When Ca$_{2}$Be(SeO$_{4}$)F$_{4}$ (space group I-4m2) (ion: Mn2+) is calculated with a hybrid's calculation of manganese's light (HSE06 ΔSCF on r2SCAN+U's structure, scaled to measurement), the energy of Mn²⁺'s emission is 2.58 eV.

When double perovskite Ca$_{2}$MgTeO$_{6}$ is calculated with a hybrid's calculation of manganese's light (HSE06 ΔSCF on r2SCAN+U's structure, scaled to measurement), the energy of Mn²⁺'s emission is 1.917 eV.

When ZnBe2S3 (space group Cc) is calculated with a hybrid's calculation of manganese's light (HSE06 ΔSCF on r2SCAN+U's structure, scaled to measurement), the energy of Mn²⁺'s emission is 2.015 eV.